formula	space group	system	theory	remark	result	lab value
WCo₂Ag	P4/mmm, #123	same cell size and shape as TaCo₂Ag	MACE-MPA-0 (machine-learned potential)	-	min. optical phonon freq. at Γ (imag. as negative) -36.75 1/cm	-
Co₂Ag₃Cu	P2/m, #10	-	PET-OMat-S (machine-learned potential)	-	min. optical phonon freq. at Γ (imag. as negative) 47.76 1/cm	-
LiRuSc₂	Fm3̄m, #225	-	r2SCAN meta-GGA	-	min. optical phonon freq. at Γ (imag. as negative) 154.9 1/cm	-
Si₂GeSn	Pmm2, #25	+2.25% (001) biaxial strain	GFN1-xTB (tight binding)	-	min. optical phonon freq. at Γ (imag. as negative) 62.76 1/cm	-
MoSiC₂	R3m, #160	-	PET-MAD-S 1.6 (machine-learned potential)	-	min. optical phonon freq. at Γ (imag. as negative) 175.4 1/cm	-
Ta₂RuPt	I4/mmm, #139	-	PET-OMAD-S (machine-learned potential)	-	min. optical phonon freq. at Γ (imag. as negative) 118.1 1/cm	-
AlBAs₂	P3m1, #156	-	DFT (PBEsol)	-	min. optical phonon freq. at Γ (imag. as negative) 77.74 1/cm; average κ_L at room temperature 46.32 W m-1 K-1; phonon thermal conductivity κ_ph in the plane normal to c at room temperature 52.62 W m-1 K-1; mean κ_lat of the monoisotopic crystal at room temperature 46.76 W m-1 K-1	-
hcp Mg	P63/mmc	-	DFT (PBEsol)	doubtful	min. optical phonon freq. at Γ (imag. as negative) 128.2 1/cm	-
TaNbC₂	P6̄m2, #187	-	r2SCAN meta-GGA	-	min. optical phonon freq. at Γ (imag. as negative) 103.3 1/cm	-
fluorite-type SrCl2	Fm-3m	-4.5% uniaxial strain along [111]	DFT (PBEsol)	-	min. optical phonon freq. at Γ (imag. as negative) 135.4 1/cm; average κ_L at room temperature 2.558 W m-1 K-1; phonon thermal conductivity κ_ph in the plane normal to c at room temperature 2.434 W m-1 K-1; phonon thermal conductivity along the c-axis at room temperature 2.807 W m-1 K-1; mean κ_lat of the monoisotopic crystal at room temperature 2.573 W m-1 K-1	unstrained SrCl2 (Fm-3m): thermal conductivity = 2.11 W/(m K) (ceramic, 300 K, hot-pressed, impure, corrected for 3 vol% TiO2 opacifier), thermal conductivity = 2.2074 W/(m K) (ceramic, 299.01 K, 99% dense, hot pressed with 3 vol% TiO2, corrected for radiation and TiO2, radial heat flow), thermal conductivity = 2.3 W/(m K) (300 K)
Mg₂PCl	R3m, #160	-	PET-OMat-S+D3(BJ) (machine-learned potential)	-	min. optical phonon freq. at Γ (imag. as negative) 64.24 1/cm	-
Cu2CN2	I4/mmm	-2.25% biaxial strain in the (100) plane, other dimensions held	DFT (PBEsol)	doubtful	min. optical phonon freq. at Γ (imag. as negative) 57.49 1/cm	-
α-alane (AlH₃)	-	+1% axial strain in the [0001] direction	PET-OMAD-S (machine-learned potential)	-	min. optical phonon freq. at Γ (imag. as negative) 268.1 1/cm	-
ScInN₂	R3m, #160	-	PET-OMat-S+D3(BJ) (machine-learned potential)	-	min. optical phonon freq. at Γ (imag. as negative) 103.0 1/cm	-
HgF2	Fm-3m	-2.4% uniaxial strain along [111]	DFT (PBEsol)	-	min. optical phonon freq. at Γ (imag. as negative) 182.3 1/cm	-
hcp Cd	-	+2.25% strain along [112̄0], no Poisson relaxation	DFT (PBE)	-	min. optical phonon freq. at Γ (imag. as negative) 41.47 1/cm	-
nickeline (NiAs)	P6₃/mmc, #194	-	DFT-LDA	-	min. optical phonon freq. at Γ (imag. as negative) 121.6 1/cm	-
TaMoW₂	P4/mmm, #123	-	DFT (PBEsol)	-	min. optical phonon freq. at Γ (imag. as negative) 149.8 1/cm; phonon-limited basal-plane resistivity at room temperature 3.935 μΩ cm; phonon-limited resistivity along the c axis at room temperature 4.010 μΩ cm; λ 0.180; electronic mean free path ℓ at room temperature 26.76 nm	-
ZrSiC₂	P3m1, #156	-	PET-MAD-S 1.6 (machine-learned potential)	-	min. optical phonon freq. at Γ (imag. as negative) 211.3 1/cm	-
Hf₂WCN₂	P3m1, #156	-	DFT (PBEsol)	-	min. optical phonon freq. at Γ (imag. as negative) 90.61 1/cm; phonon-limited basal-plane resistivity at room temperature 34.80 μΩ cm; phonon-limited resistivity along the c axis at room temperature 159.9 μΩ cm; λ 0.644; electronic mean free path ℓ at room temperature 2.729 nm	-
In2GaN3	I4/mmm	on the lattice of Sc2GaN3	DFT (PBEsol)	-	min. optical phonon freq. at Γ (imag. as negative) -59.87 1/cm; orientationally averaged electronic relative permittivity ε_r,∞ 8.792; orientationally averaged refractive index in the long-wavelength limit 2.965	-
BAlN₂	Pmc2₁, #26	-	DFT (PBEsol)	-	min. optical phonon freq. at Γ (imag. as negative) 251.3 1/cm; average κ_L at room temperature 71.79 W m-1 K-1; mean κ_lat of the monoisotopic crystal at room temperature 72.97 W m-1 K-1	-
MgGeN₂	I4̄2d, #122	-	DFT (PBEsol)	-	min. optical phonon freq. at Γ (imag. as negative) 249.5 1/cm; orientationally averaged electronic relative permittivity ε_r,∞ 5.098; average κ_L at room temperature 59.74 W m-1 K-1; phonon thermal conductivity κ_ph in the plane normal to c at room temperature 58.48 W m-1 K-1; phonon thermal conductivity along the c-axis at room temperature 62.27 W m-1 K-1; mean κ_lat of the monoisotopic crystal at room temperature 66.13 W m-1 K-1	-
RbCaAs	P4/nmm	-	DFT (PBEsol)	-	min. optical phonon freq. at Γ (imag. as negative) 46.06 1/cm; average κ_L at room temperature 1.470 W m-1 K-1; phonon thermal conductivity κ_ph in the plane normal to c at room temperature 1.782 W m-1 K-1; phonon thermal conductivity along the c-axis at room temperature 0.846 W m-1 K-1; mean κ_lat of the monoisotopic crystal at room temperature 1.485 W m-1 K-1	-